DFT results

Q: What does GGA-PBEsol give for AgTeSe [P-3m1]?
A: The atomic volume is 22.9 A^3/atom.

Q: What does r2SCAN+rVV10 give for rhombohedral Au₃Bi₂Cs₂Na [R3m]?
A: The magnetic moment per atom is 0.00 Bohr magnetons per atom.

As measured, NaNCO (R3m) has a volume of 13.93 Å³/atom (diffraction).
Task: estimate the r²SCAN result for NaNCO [R3m].
Answer: atomic volume 13.8 A^3/atom

Q: What does HSE give for orthorhombic As₂Si₂Te [Imm2]?
A: The heat of formation is -0.04 eV/atom.

Q: What does AM05 give for LiAsSe2 [Cm]?
A: The average electron effective mass is 0.09 mₑ.

Q: What does HSE give for PbAg2S2 [P-3m1] (remark: doubtful: the step to a band edge, which was taken from another method's bands, may not hold here)?
A: The calculated Eg (direct) is 1.102 eV.

Task: estimate the GGA-PBE result for tetragonal C₂NbTa [P4/mmm].
Answer: bulk elastic modulus 314 GPa

Task: estimate the MACE-MPA-0 (machine-learned potential) result for hexagonal B₂TaV [P6̄m2] (remark: without LO-TO splitting).
Answer: ω_max(Γ) 665 cm-1

Task: estimate the r2SCANh result for triclinic B₂₄Cu₈S₁₃ [P1].
Answer: calculated VBM–CBM gap 1.88 eV

Task: estimate the r²SCAN result for tetragonal AsLiMn₂S [P4/nmm].
Answer: density 3.90 g/cc and cohesive energy 3.61 eV/atom

Q: What does GGA-PBE give for tetragonal PbTiO3 [P4mm] (at 5 GPa) (remark: doubtful)?
A: The average electron effective mass is 0.77 mₑ.

Q: What does GGA-PBEsol give for zircon-type ScPO4 [I41/amd]?
A: The GH is 84.94 GPa, the isotropic Young's modulus in the Voigt–Reuss–Hill (VRH) scheme is 217.9 GPa, the single-crystal elastic constant C11 is 291.5 GPa, the single-crystal elastic constant C12 is 44.29 GPa and the single-crystal elastic constant C13 is 120.1 GPa.